DFT results

We ran r²SCAN on the U-Mo-Ir compound UMo2Ir9 [R-3m] and found that its net magnetic moment μ is 0.00 μB/atom.
We ran GGA-PBEsol on magnesium manganite [Fddd] and found that its lattice parameter along the a axis is 7.964 angstrom, its b lattice parameter is 8.096 angstrom and its c-axis length is 9.314 angstrom.
When the W-Ir-Pt compound WIrPt [Pnma] is calculated with r²SCAN, the mean atomic volume is 15.0 Å3/atom.
When calcium palladium hydride (CaPd2H) [I4/mmm] is calculated with r²SCAN, the E_form is -0.49 eV/atom.
We ran r²SCAN on cerium cadmium nitride (CeCdN2) [P3m1] and found that its net magnetic moment μ is 0.00 μB/atom.
We ran PBE0@PBE on CaCdC2O6 [R-3] (on the lattice of CaMgC2O6) and found that its theoretical smallest direct gap is 7.808 eV.
When bismuth indium telluride (BiInTe3) [C2/m] is calculated with r2SCAN+rVV10, the mean atomic volume is 33.2 Å3/atom.
We ran PET-OMAD-S (machine-learned potential) on the Hf-Ag-Zn-Al compound Hf4AgZnAl6 [C2/m] and found that its mean atomic volume is 16.9 Å3/atom.
We ran r²SCAN on Pt5Ga3 [Cmmm] and found that its width of the photon-energy range with indefinite permittivity is 0.00 eV, its C* is 5, its L* is 77, its CIELAB red–green component is 0.00, its b* (yellowness/blueness) is -5 and its plasma energy (minimum over polarisation directions) is 3.40 eV.
We ran r²SCAN on lithium scandium titanium oxide (LiScTiO4) [Cm] and found that its E_form is -3.26 eV/atom.
We ran HSE on Tl2HgGeS4 [I-42m] and found that its theoretical E_gap is 1.65 eV.
We ran GGA-PBEsol on yttrium bismuth arsenide (Y4BiAs3) [Pm-3m] and found that its mass per unit volume is 6.436 g/cm³, its mean distance to the closest neighbouring atom is 2.942 angstrom, its lattice parameter along the a axis is 5.884 angstrom, its mean nearest-neighbour (NN) distance of arsenic for a coordination number of 6 is 2.942 angstrom and its mean nearest-neighbour (NN) distance of bismuth for a coordination number of 6 is 2.942 angstrom.
When In13N3 [R3m] is calculated with r2SCAN+rVV10, the E_form is -0.01 eV/atom.
We ran PBE0@PBE on lithium barium fluoride [Pm-3m] (8 GPa) and found that its theoretical E_gap is 9.78 eV. When LiBaF3 (Pm-3m) at ambient pressure is measured, the optical gap is 10.08 eV (single crystal, VUV absorption edge).
We ran r2SCANh on sodium manganese dioxide [C2/c] and found that its maximum atomic magnetic moment μ_max is 3.29 μ_B, its spontaneous magnetization is 0.00 T and its E(lowest non-FM order) − E(FM) is -27 meV per magnetic atom. When NaMnO2 (C2/m) is measured, the ordered moment is 2.92 μB (for Mn, neutron powder diffraction).
When cobalt(II) oxide [P4_2/mnm] (transition: Néel) is calculated with r2SCAN+U fit to orders, the mean-field Néel temperature T_N from energy mapping is 142 K, the Weiss temperature θ from a fit to spin-configuration energies is -292 K and the magnon bandwidth from energy mapping is 30 meV. Experimentally, CoO (Fm-3m) has a Curie-Weiss temperature of -330 K (fcc magnetic ion lattice).
When the Ta-Nb-Mo compound TaNbMo [I4mm] is calculated with GGA-PBE, the mean atomic volume is 17.3 Å3/atom.
We ran GGA-PBEsol on CaZnGa [P-6m2] (wavelength: 350, thickness: 10) and found that its b* (yellowness/blueness) is 15, its C* is 15, its solar absorptance of a flat surface is 34 %, its daylight transmittance at a film thickness of 10 nm is 35 %, its width of the photon-energy range with indefinite permittivity is 0.00 eV and its 350 nm reflectivity contrast between light polarizations is 4 points.
We ran r2SCAN+U on sodium iron oxide (Na5Fe4O9) [P-3m1] (remark: the magnetic order is undecided) and found that its net magnetic moment μ is 0.05 μB/atom.
When lithium zinc vanadium nitride (Li3Zn2VN4) [C2] is calculated with GGA-PBEsol, the theoretical E_gap is 1.78 eV.
We ran r²SCAN on the (010) surface of orthorhombic Ag2SO4 [Fddd] (11.3 Å film) and found that its surface energy γ is 0.38 J/m2.
We ran r2SCAN+rVV10 on chalcopyrite-ordered GaSb0.5As0.5 and found that its E_form is -0.31 eV/atom.
When a free-standing 2D crystal of ordered Hf0.75Ti0.25S2 [P2/m] (2-layer) is calculated with PET-OMat-S+D3(BJ) (machine-learned potential), the energy of cleavage is 0.44 J/m2.
We ran GGA-PBE on Cr4SiS8 [F-43m] and found that its mass per unit volume is 3.95 g/cm³ and its atomisation energy per atom is 4.18 eV/atom.
We ran r²SCAN on B13C2 [R-3m] and found that its mass per unit volume is 2.46 g/cm³, its E_hull (compound itself excluded from the hull) is -7 meV per atom, its atomisation energy per atom is 6.47 eV/atom and its density of states at the Fermi energy is 0.22 per eV per atom. As measured, B6.5C (alloy, R-3m) has a density of 2.44 g/cm³ (X-ray).
We ran r2SCAN+rVV10 on Ba3As2O [P4mm] and found that its mass per unit volume is 5.34 g/cm³, its atomisation energy per atom is 4.32 eV/atom and its density of states at the Fermi energy is 0.20 per eV per atom.
We ran r²SCAN on palladium germanide (Pd3Ge) [I4/mcm] and found that its E_form is -0.42 eV/atom.
When barium gold phosphide (BaAuP) [P6_3/mmc] is calculated with DFT-LDA, the mean atomic volume is 24.4 Å3/atom.
We ran r2SCAN+U on calcium cobalt oxide (Ca3Co2O6) [C2/c] (remark: the magnetic order is undecided) and found that its spontaneous magnetization is 0.38 T. In experiments on Ca3Co2O6 (Ca3Co2O6-type chain structure, R-3c), the saturation moment per atom is 0.4364 μB (magnetization).
When copper silver iodide (CuAg3I4) [P-43m] is calculated with GFN1-xTB (tight binding), the hole eff. mass (directional harmonic avg.) is 0.709 m_e, the G_VRH is 10.81 GPa, the Hill-averaged Young's modulus is 30.03 GPa, the highest zone-center phonon frequency of the computed cell is 172.4 cm⁻¹, the ΔH_mix relative to CuI (F-43m) and AgI (F-43m) is -8.190 meV per atom and the ν (Hill average) is 0.389.
We ran VASP (PBEsol) on GaAs doped to 10^20 cm⁻³ with beryllium, grown at 900 °C in 10^−1 bar of hydrogen with the anion chemical potential a fraction 1 of the way from the anion-poor to the anion-rich limit, and subsequently annealed at 400 °C and found that its log10 p (cm^-3) is 20.00, its acceptor energy level is 0.0202 eV and its thermodynamic supersaturation is -0.385 eV.
When the Ca center in 6-nm-thick Ga19In17N36 is calculated with VASP (HSE06 on PBE+U geometries), the energy level above the valence-band maximum (VBM) is 0.5124 eV, the energy barrier for electron capture is 0.267 eV, the decimal logarithm of the non-radiative Shockley–Read–Hall lifetime is -6.31 s and the log₁₀ η_int at 10 A/cm² is 1.85 %.